First-principles data

AsO2Rb (space group Pbcm, orthorhombic); r²SCAN; formation energy: -1.64 eV/atom
NiO3Tl (space group Pnma, orthorhombic); r²SCAN; Curie temperature: 377 K; mean field temperature: 589 K; Curie Weiss temperature: 589 K; magnon bandwidth: 747 meV
BeHg3Te4 (space group P-43m, cubic); HSE06; theoretical band gap: 0.93 eV
InO3Ti (space group P63/mcm, hexagonal); r2SCAN+U; formation energy: -2.61 eV/atom
Fm-3m Yb(110) on F-43m CdTe(110); r2SCAN+rVV10; shortest distance across: 3.00 Å; interface dipole: -1.14 eV
YSc3Ga4 (space group P4/mmm); r²SCAN (remark: metallic, and in good metals electrons carry most of the heat); bulk over shear modulus: 2.27; longitudinal sound speed: 4.85 km/s; transverse sound speed: 2.56 km/s; mean sound speed: 2.86 km/s; Debye temperature: 316 K; minimum lattice thermal conductivity: 0.76 W/(m K)
PtSbY (space group F-43m, cubic), -2.25% uniaxial strain along [111], other dimensions held; PBEsol; theoretical band gap: 0.42 eV [experimental value: unstrained PtSbY (F-43m): band gap = 0.16 eV (high-temperature resistivity)]
AuIrS2 (space group R-3m, rhombohedral); r²SCAN; electronic permittivity: 10.8; ionic permittivity: 0.29; refractive index: 3.29; birefringence: 0.137; reflectance below the gap: 0.285; electronic polarisability: 14.1 Å³ per formula unit
Ge3Pr2Zn6 (11-21) (space group P-62m, hexagonal), 4 Zn termination above Zn and, on the other side, Zn termination above Ge; r²SCAN; mean surface energy: 0.99 J/m²; mean tensile surface stress averaged over directions: 0.9 N/m
BaMn2O8V2 (112) (space group I41/acd, tetragonal); r2SCAN+U; surface energy: 0.75 J/m2
Al2NiZn (space group P42/mnm, tetragonal); r²SCAN; magnetic moment: 0.00 μB/atom
Cd8SeTe7 (space group F-43m, cubic), hole carriers; HSE06 + SOC; highest power factor over relaxation time (300 K): 5.8 ×10¹⁰ W/(m K² s); highest power factor over relaxation time (600 K): 16 ×10¹⁰ W/(m K² s); highest power factor over relaxation time (900 K): 27 ×10¹⁰ W/(m K² s)
FePdP (space group P4/nmm), (100) surface, 10.8 Å film; rev-vdW-DF2; magnetic moment: 0.32 μB/atom
NiAs-type BaO (space group P63/mmc), F on O's site, in the growth that favours it most; r2SCAN with HSE06 band edges (remark: further charges may be stable); formation energy with Fermi level at valence band top (charge +1): -2.90 eV
amorphous Si0.4Al0.31Hf0.29O0.942N0.602; r2SCAN+rVV10 (remark: a learned potential made the glass); density: 5.29 g/cm³
La2Hf2O5S2 (space group I4/mmm), (001) surface; r²SCAN; surface ionization energy: 6.48 eV